DFT results

| formula | space group | case | experimental value | functional | remark | net magnetization [Bohr magnetons per atom] |
|---|---|---|---|---|---|---|
| BiILi2O6 | R-3, No. 148 | - | - | r²SCAN | - | 0.00 |
| Fe2C2N3H3F5 | C2/c, No. 15 | - | - | r²SCAN | - | 0.00 |
| SZr3 | P42/n, No. 86 | - | - | r²SCAN | - | 0.00 |
| Bi3C2Hf4Tl | Amm2, No. 38 | - | - | r²SCAN | - | 0.00 |
| AlCdCe3S7 | P63, No. 173 | - | - | r²SCAN | - | 0.25 |
| Sc3CoIn2 | P4/mmm | - | - | optB88-vdW | doubtful: a missing or small moment may come from starting with too little spin, or none | 0.08 |
| Ag3Au7K2 | Imm2, No. 44 | - | - | r²SCAN | - | 0.00 |
| InLiNiZr | F-43m, No. 216 | - | - | HSE06 | - | 0.00 |
| KNbO6W | F-43m, No. 216 | - | - | r2SCAN+U | - | 0.00 |
| MgZn4InAlO8 | R3m | - | - | r²SCAN | - | 0.00 |
| Co2GaLa2 | P4/mbm, No. 127 | - | - | r²SCAN | - | 0.00 |
| Pt3Ni4Cu | I4/mmm | at 15 GPa | - | PBEsol | doubtful | 0.23 |
| Ag2TcBr6 | R-3 | - | - | r2SCAN+rVV10 | - | 0.00 |
| L21 Co2GeMn | - | - | saturation moment per atom = 1.267 μB (5 K, SQUID magnetometry) | BEEF-vdW | - | 1.25 |
| C6Cr3Li4O18 | P-1, No. 2 | - | - | r2SCAN+U | - | 0.32 |
| Ba3IrLaO9Ru | P63mc, No. 186 | - | - | r²SCAN | - | 0.00 |
| CuSeF6 | P-1 | - | - | r2SCAN+U | - | 0.00 |
| O16Rb9Sc8 | P-6m2, No. 187 | - | - | r2SCAN+rVV10 | - | 0.00 |
| Rb2HgTe2 | Ibam | - | - | optB86b-vdW | - | 0.00 |
| AsNpTe | P4/nmm, No. 129 | +2% [001] uniaxial strain | - | r²SCAN | - | 1.19 |
| AgCs2In3Te6 | C2/c, No. 15 | - | - | r2SCANh | - | 0.00 |
| GaMnNbRu | F-43m, No. 216 | - | - | r²SCAN | - | 0.00 |
| Ag2CeCl8Rb | P-1, No. 2 | - | - | r2SCAN+rVV10 | - | 0.00 |
| O6SbTeTl | P-31c, No. 163 | - | - | r²SCAN | - | 0.00 |
| TiCoCu4 | F-43m | - | - | r²SCAN | doubtful | 0.11 |
| cubic RuSe2 | - | - | - | r²SCAN | - | 0.00 |
| Ba2CrKNbO9Re | P3m1, No. 156 | - | - | r²SCAN | - | 0.07 |
| AuGeY | P63mc, No. 186 | - | - | r²SCAN | - | 0.00 |
| MgCo6P4 | P-6m2 | - | - | r²SCAN | - | 0.18 |
| GdKSe2 | R-3m, No. 166 | - | - | PBEsol | - | 1.75 |
| Ni4P2Sc | Cmmm, No. 65 | - | - | r²SCAN | - | 0.00 |
| Np2Rb2Te6U | C2/m, No. 12 | - | - | r2SCAN+rVV10 | - | 0.91 |